marcasite-type OsP2 (Pnnm): calculated and measured properties

Band gap
- calculated, GW (G₀W₀@r2SCAN): 1.20 eV
- calculated, r2SCAN, corrected for spin-orbit coupling: 0.87 eV
- calculated, LC-ωPBE, on the r2SCAN structure: 5.64 eV
- calculated, r2SCAN meta-GGA: 0.90 eV
- calculated, HSE03: 1.27 eV
- calculated, GLLB-SC: 1.36 eV
- calculated, GGA-PBEsol: 0.78 eV
- calculated, GW (G₀W₀@PBE): 0.92 eV
- calculated, GW (G₀W₀@LDA): 0.59 eV
- calculated, r2SCAN+rVV10: 0.91 eV
- calculated, GGA-PBE: 0.76 eV
- calculated, HSE06 hybrid DFT: 1.42 eV
- calculated, OFR2: 0.80 eV
- calculated, PBE0: 2.12 eV
- measured: 1.2 eV (optical gap, at 300 K, by optical reflectance, on a polycrystal)
- measured: 1.13 eV (powder, 298 K, diffuse reflectance)

Heat capacity at 300 K
- calculated, GGA-PBEsol: 62.19 J/(K mol OsP2)
- calculated, DFT-LDA: 61.98 J/(K mol OsP2)
- measured: 71.14 J/(mol K) (heat capacity, orthorhombic, 298 K)

Entropy at 300 K
- calculated, DFT-LDA: 60.84 J/(K mol OsP2)
- calculated, GGA-PBEsol: 61.38 J/(K mol OsP2)
- measured: 84 J/(mol K) (standard entropy, 298 K)

Density
- calculated, r2SCAN+rVV10: 9.5 g/cm³
- calculated, GGA-PBE: 9.331 g/cm³
- calculated, GGA-PBEsol: 9.591 g/cm³
- calculated, r2SCAN meta-GGA: 9.44 g/cm³
- calculated, HSE06 hybrid DFT: 9.6 g/cm³
- measured: 9.47 g/cm³ (orthorhombic)
- measured: 9.531 g/cm³ (loellingite, 298 K)
- measured: 9.541 g/cm³ (x-ray)

Volume
- calculated, vdW-DF2: 16.26 Å³/atom
- calculated, GGA-PBEsol: 14.55 Å³/atom
- calculated, SCAN: 14.55 Å³/atom
- calculated, r2SCANh: 14.64 Å³/atom
- calculated, GGA-PBE: 14.96 Å³/atom
- calculated, DFT-LDA: 14.36 Å³/atom
- calculated, PBE+D3: 14.55 Å³/atom
- calculated, optB88-vdW: 15.14 Å³/atom
- calculated, MACE-MPA-0 (machine-learned potential): 14.83 Å³/atom
- calculated, PBE0: 14.53 Å³/atom
- calculated, HSE06 hybrid DFT: 14.53 Å³/atom
- calculated, OFR2: 14.71 Å³/atom
- calculated, r2SCAN meta-GGA: 14.78 Å³/atom
- calculated, revTPSS: 14.54 Å³/atom
- measured: 14.64 Å³/atom (diffraction)
- measured: 14.45 Å³/atom (120 K, diffraction)

Formation energy
- calculated, r2SCAN, corrected for spin-orbit coupling: -0.591 eV/atom
- calculated, BLYP: -0.423 eV/atom
- calculated, PBE0: -0.709 eV/atom
- calculated, PET-OMat-S (machine-learned potential): -0.521 eV/atom
- calculated, optB88-vdW: -0.513 eV/atom
- calculated, r2SCAN meta-GGA: -0.607 eV/atom
- calculated, rev-vdW-DF2: -0.541 eV/atom
- calculated, GGA-PBE: -0.542 eV/atom
- calculated, GGA-PBEsol: -0.6 eV/atom
- calculated, r2SCAN+rVV10, corrected for spin-orbit coupling: -0.593 eV/atom
- calculated, r2SCAN+D3: -0.643 eV/atom
- calculated, HSE06 hybrid DFT: -0.694 eV/atom
- calculated, DFT-LDA: -0.619 eV/atom
- calculated, BEEF-vdW: -0.484 eV/atom
- measured: -33 kcal/mol, or -0.477 eV/atom (formation enthalpy, 298 K)